| Formula | Space group | Case | Theory | Result | experimental value |
|---|---|---|---|---|---|
| La2ScMg | Imm2 | - | r2SCAN | energy above hull 65 meV/atom; cohesive energy 3.40 eV/atom; states at Fermi level 1.13 per eV per atom; unenhanced Sommerfeld coefficient 10.60 mJ/(mol K²); density 4.67 g/cm³ | - |
| Hf19C12Te5 | P-62m | - | r²SCAN, harmonic | ratio of the lowest phonon gap's upper edge to its lower (1 if there is no gap) by r2SCAN 2.18; zero-point energy by r2SCAN 51.3 meV per atom; vibrational entropy at 298 K by r2SCAN 972 J/(mol K) | - |
| Mo | - | - | PET-OMAD-S (machine-learned potential) | mean linear thermal expansion coefficient at 300 K 5.466 10⁻⁶/K; mean Grüneisen parameter at 300 K 1.684; heat capacity at constant pressure at 300 K 23.44 J/(mol K); entropy at 298.15 K 29.01 J/(mol K) | linear thermal expansion coefficient 4.8 10⁻⁶/K (293 to 373 K), Grüneisen parameter 1.58 (at normal volume (V/V0 = 1)), heat capacity 5.68 cal/(mol K) (bcc, 293 K), standard entropy 28.7 J/(mol K) (298.15 K, evaluated compilation) |
| La3Au3As4 | I-43d | - | a learned potential, quasi-harmonic to first order, at constant pressure, on a structure that the potential relaxed and DFT didn't | heat capacity at constant pressure at 300 K by a learned potential 247 J/(mol K) | - |
| NdPd3H4 | Imm2 | - | PET-OMat, harmonic, at constant volume, on a structure that the potential relaxed and DFT didn't | harmonic heat capacity at 298 K by a learned potential 128.0 J/(mol K) | - |
| co-substituted AuSb2 (Pt on 2/8 Au sites, Ga on 3/16 Sb sites) | - | - | r2SCAN | volume change on forming from the elements -6.40 %; heat of formation -0.183 eV/atom; energy above competing phases 0.035 eV/atom | - |
| Ba2ScTaO6 | P4/mmm | - | PBEsol | lowest optical phonon at the zone centre (negative if imaginary) 78.50 cm⁻¹; mean electronic relative permittivity 5.071; mean linear thermal expansion coefficient at 300 K 8.321 10⁻⁶/K; mean Grüneisen parameter at 300 K 1.614; heat capacity at constant pressure at 300 K 207.6 J/(mol K); entropy at 298.15 K 243.2 J/(mol K) | - |
| Pb3RuO7 | Cmmm | - | r2SCAN | energy above hull 21 meV/atom; cohesive energy 4.25 eV/atom; states at Fermi level 0.17 per eV per atom; unenhanced Sommerfeld coefficient 4.5 mJ/(mol K²); density 9.05 g/cm³; formation energy with spin-orbit coupling -1.024 eV/atom | - |
| Sc3TiGa4 | Pmma | - | r2SCAN | energy above hull 71 meV/atom; cohesive energy 4.09 eV/atom; states at Fermi level 0.39 per eV per atom; unenhanced Sommerfeld coefficient 7.28 mJ/(mol K²); density 5.36 g/cm³ | - |
| LiV2F6 | P42/mnm | - | r²SCAN+U | energy above hull 0.0 meV/atom; states at Fermi level 0.25 per eV per atom; unenhanced Sommerfeld coefficient 5.40 mJ/(mol K²); density 3.66 g/cm³ | - |
| Au3InSb | Cmcm | - | r2SCAN | energy above hull 40 meV/atom; cohesive energy 3.14 eV/atom; states at Fermi level 0.28 per eV per atom; unenhanced Sommerfeld coefficient 3.30 mJ/(mol K²); density 11.57 g/cm³; formation energy with spin-orbit coupling -0.092 eV/atom | - |
| Sc4As3 | I-43d | - | r²SCAN, harmonic | ratio of the lowest phonon gap's upper edge to its lower (1 if there is no gap) by r2SCAN 1.11; zero-point energy by r2SCAN 32.5 meV per atom; vibrational entropy at 298 K by r2SCAN 220.5 J/(mol K) | - |
| Ni5Cu4 | I4/mmm | - | PBEsol+DMFT | electronic heat capacity coefficient γ 45.729 mJ/(mol K²) | - |
| Ir5Rh4 | I4/mmm | - | PBEsol+DMFT | electronic heat capacity coefficient γ 22.986 mJ/(mol K²) | - |
| ScGa2 | Imma | - | r2SCAN | vibrational entropy (50 K) 8.7 J/(mol K); vibrational entropy (100 K) 32.4 J/(mol K); vibrational entropy (200 K) 72.6 J/(mol K); vibrational entropy (298 K) 100.2 J/(mol K); vibrational entropy (600 K) 150.9 J/(mol K); vibrational entropy (1000 K) 188.7 J/(mol K) | - |
| NbMoMgC | P-3m1 | using the NbMoInC cell parameters | PBEsol+DMFT | electronic heat capacity coefficient γ 8.072 mJ/(mol K²) | - |